Ca3Fe2Re2O12 in P1, No. 1 by r2SCAN+U → net magnetization 0.00 Bohr magnetons per atom
EuPdIn in Pnma, No. 62 by r2SCAN → net magnetization 0.00 Bohr magnetons per atom
manganese orthostannate (Mn2SnO4) in Imma, No. 74 by r2SCAN+U → net magnetization 0.00 Bohr magnetons per atom [experimental value: Mn2SnO4 (inverse spinel, Fd-3m): saturation moment per atom = 0.0529 μB (low temperature, canted spins)]
Ca3MnN3 in Cmcm, No. 63 by AM05 (remark: not the ground state; doubtful: the smearing may have much effect on the result) → net magnetization 0.26 Bohr magnetons per atom
CaCu5-type YCo5 by LDA → net magnetization 1.07 Bohr magnetons per atom [experimental value: saturation moment per atom = 1.402 μB (CaCu5 type hexagonal, single crystal, 4 K, SQUID magnetometry)]
Pd3Ni13 in P-6m2, No. 187, under an applied pressure of 5 GPa by PBEsol → net magnetization 0.56 Bohr magnetons per atom
SrCeGd11Cu3O24 in P-1, No. 2 by HSE06 (remark: the magnetic order is undecided) → net magnetization 0.17 Bohr magnetons per atom
baddeleyite-type scandium oxide fluoride by HSE06 → net magnetization 0.00 Bohr magnetons per atom
C4H12Br4CuN2 in C2/c by HISS → net magnetization 0.04 Bohr magnetons per atom
lutetium orthoborate (LuBO3) in Cmcm, No. 63 by PBE0 → net magnetization 0.00 Bohr magnetons per atom
CaTaVIr2 in I-4m2, No. 119 by r2SCAN → net magnetization 0.00 Bohr magnetons per atom
V2O4F in Cc, No. 9 by r2SCAN+U → net magnetization 0.00 Bohr magnetons per atom
BaAl2O4 in Pmmn by r2SCAN → net magnetization 0.00 Bohr magnetons per atom
ScWB4 in Cmmm, No. 65 by r2SCAN → net magnetization 0.00 Bohr magnetons per atom
LiTl2TiCl6 in P-3m1, No. 164, (10-10) face, 17.8 Å thick film by r2SCAN → net magnetization 0.10 Bohr magnetons per atom
ErIrSi3 in I4mm, No. 107, ε_[001] = +0.8%, uniaxial by MGGAC → net magnetization 0.53 Bohr magnetons per atom
rubidium tetraperoxomolybdate(VI) (Rb2Mo(O2)4) in P21/c, No. 14 by r2SCAN → net magnetization 0.00 Bohr magnetons per atom
La2Co3Ni in R-3m by r2SCAN → net magnetization 0.00 Bohr magnetons per atom
CrWCl6 in R-3, No. 148 by MVS (remark: not the ground state) → net magnetization 0.07 Bohr magnetons per atom
SrCa7Mn5Ti3O24 in Cm, No. 8 by r2SCAN+U → net magnetization 0.07 Bohr magnetons per atom
CsCr(SeO4)2 in P-3, No. 147 by r2SCAN → net magnetization 0.00 Bohr magnetons per atom
Ti2CrNiIr2Al2 in P-4m2, No. 115 by r2SCAN → net magnetization 0.12 Bohr magnetons per atom
CrNi6Rh in P-6m2, No. 187 by r2SCAN → net magnetization 1.08 Bohr magnetons per atom
Mg2Co2Ge in P4/mbm, No. 127 by PBEsol (remark: doubtful) → net magnetization 0.05 Bohr magnetons per atom
Mn2FeAuN in P4/mmm by r2SCAN → net magnetization 1.96 Bohr magnetons per atom
TlRa2LaCu2O7 in Pmm2, No. 25 by r2SCAN → net magnetization 0.00 Bohr magnetons per atom
MnPdP in P-62m, spins up-up-down by HSE06 → net magnetization 0.38 Bohr magnetons per atom
CeBr2Cl in P21/m, No. 11 by r2SCAN+U → net magnetization 0.25 Bohr magnetons per atom
HfP2Se7 in Fmmm by r2SCAN+rVV10 → net magnetization 0.00 Bohr magnetons per atom
Cu3AsS4 in Pmn21, No. 31 by r2SCAN+rVV10 → net magnetization 0.00 Bohr magnetons per atom
Ni2Cu in P-3m1, No. 164 by OFR2 → net magnetization 0.32 Bohr magnetons per atom
ScMo2C2H in P-3m1, No. 164 by r2SCAN → net magnetization 0.00 Bohr magnetons per atom